Simulation summary

formula, symmetry, observed, functional, result
orthorhombic EuMnO3 (europium manganite), Pnma, "a = 5.866, b = 7.448, c = 5.34 Å (diffraction, on the paper's own axes)", rVV10, lattice constant a 5.478 Å; lattice constant b 7.704 Å; lattice constant c 5.448 Å
tetragonal Hf2Ru, P4/mmm, -, PBEsol, lattice constant a 3.212 Å; lattice constant c 10.52 Å; density 14.02 g/cm³; mean distance to the nearest neighbour 2.826 Å; mean distance from Hf to its 8 nearest neighbours 2.922 Å